First-principles data

| Crystal | Space group | System | Method | Remark | Result | expt. |
|---|---|---|---|---|---|---|
| orthorhombic RaCuCmSe3 | Cmcm, no. 63 | - | r2SCAN+rVV10 | - | mean atoms-in-molecules (AIM) basin volume for Ra 30.5 Å^3; mean atoms-in-molecules (AIM) basin volume for Cu 14.8 Å^3; average Bader volume of Cm 19.8 Å^3; mean atoms-in-molecules (AIM) basin volume for Se 32.4 Å^3 | - |
| BaTiO3/PbSnO3 interface, coherently strained to (001)-oriented La0.5Bi0.5Sc0.5In0.5O3 | - | - | a dielectric-dependent hybrid + SOC | this method failed a lab check: barrier for electrons | band offset CBM(PbSnO3) − CBM(BaTiO3) 0.223 eV | - |
| triclinic C30H30N2O16Tm2 | P-1, no. 2 | - | r2SCAN+rVV10 | - | energy separation between the two highest valence bands 0.01 eV | - |
| HfTiSi2O8 | I-4m2 | at 600 K | r²SCAN | - | κ_lat (a axis) 5.3 W/(m K); κL,b 5.3 W/(m K); κ_lat (c axis) 4.9 W/(m K) | - |
| tetragonal Cr1 Mo14 W1 | P4/mmm, no. 123 | - | r²SCAN | - | shear modulus of elasticity 126 GPa; Young's modulus 326 GPa; Poisson's ratio ν 0.29; ρ 10.6 g cm⁻³; B 261 GPa; elastic anisotropy (universal index) 0.24 | - |
| ilmenite-type MnNiO3 | - | -3% biaxial strain in (0001), no Poisson relaxation | r2SCAN+rVV10 | - | net magnetization 0.20 μ_B/atom | unstrained MnNiO3 (R-3): saturation moment per atom = 0.152 μB (0 K) |
| orthorhombic Mo1 Pd1 Pt1 | Pmmn, no. 59 | - | r²SCAN | - | Pd quadrupolar coupling constant CQ (absolute value) 53.5 MHz; frequency of the uppermost Pd NQR line 15.2 MHz | - |
| corundum-type V2O3 | R-3c, no. 167 | - | HSEsol | - | atomic volume 9.9 Å3/atom | volume = 9.88 Å³/atom (diffraction) |
| monoclinic Si7C7H9 | Cm, no. 8 | - | r²SCAN | - | atomic volume 10.8 Å3/atom | - |
| tetragonal Au1 Ba2 Co1 N1 | P4/mmm, no. 123 | under 1.5 GPa pressure | r²SCAN | without LO-TO splitting | ω_max(Γ) 789 1/cm | - |
| triclinic Cl8 Li2 Na1 Pu1 | P-1, no. 2 | - | r2SCAN+rVV10 | - | effective hole mass along a direction 7 degrees from the crystallographic b axis 4.3 mₑ; hole mass 16° off [1−11] 42 mₑ; hole mass 19° off [10−1] 46 mₑ | - |
| orthorhombic Ir5 Nb3(021) surface | Cmmm, no. 65 | - | r²SCAN | - | surface energy 2.88 J m-2 | - |
| orthorhombic Hf3 P4 Ru4 | Immm, no. 71 | - | r²SCAN | - | mean atoms-in-molecules (AIM) charge on Hf 1.72 e; mean atoms-in-molecules (AIM) charge on Ru -0.38 e; mean atoms-in-molecules (AIM) charge on P -0.91 e | - |
| Na2MoCl6 | R-3 | - | HSE | - | computed Eg^dir 1.64 eV | - |
| A15 Mo3Ge | - | 600 K | r²SCAN | - | phonon frequency below which 50% of the heat is carried 131 1/cm; phonon frequency below which 90% of the heat is carried 224 1/cm | - |
| Zr2Si0.25Ir0.75 | I4/mcm | random alloy | r²SCAN | - | ΔHf -0.72 eV/atom | - |
| K3Ca2RhO6 | C2/m | - | r2SCAN shifted to the HSE06 gap | - | computed E_onset − Eg 0.03 eV; photon energy at which the direct absorption coefficient reaches 10 μm⁻¹ 1.72 eV; maximum theoretical PV efficiency for a 0.5-micrometer-thick absorber (direct absorption only) 20.7 % | - |
| MgZn2S3 | I-4m2 | - | HSE06@PBE | - | computed minimum vertical band gap 3.652 eV | - |
| rhombohedral In1 Mg3 Pd3 | R-3m, no. 166 | - | r²SCAN | - | ε1 at 633 nm -14; imaginary part of the dielectric constant at a wavelength of 633 nm 6.4 | - |
| monoclinic Au1 Ca3 | P21/m, no. 11 | - | r²SCAN | - | ΔHf -0.46 eV/atom | - |
| orthorhombic Al1 O4 Si1 Tl1 | Pnma, no. 62 | Tl vacancy | r2SCAN with HSE06 band edges | further charges may be stable | acceptor level (0/-) above Ev 1.29 eV; acceptor level (0/-) below Ec 3.53 eV | - |
| triclinic O2 Si1 | P1, no. 1 | uniaxial strain ε = +2% along [100] | HSE06+BSE | - | exciton binding energy (lowest direct state) 1.647 eV; n_BSE(589 nm) 1.493 | unstrained O2 Si1 (amorphous): refractive index = 1.46 (glass); unstrained O2 Si1 (α-quartz, P3121): exciton binding energy = 0.6 eV (single crystal, approximate, absorption edge minus first exciton peak) |
| R-3m BaGeF6(11-20) on P-3m1 Ge2Sb2Te5(0001) | - | - | r2SCAN+rVV10 with HSE06 band edges | - | band offset VBM(BaGeF6) − VBM(Ge2Sb2Te5) -5.94 eV; band offset CBM(BaGeF6) − CBM(Ge2Sb2Te5) 2.28 eV | - |
| As2Se3 | Pnma | - | HSE06+D3 | - | computed bandgap energy 1.18 eV | As2Se3 (amorphous): optical gap = 1.8 eV (approximate) |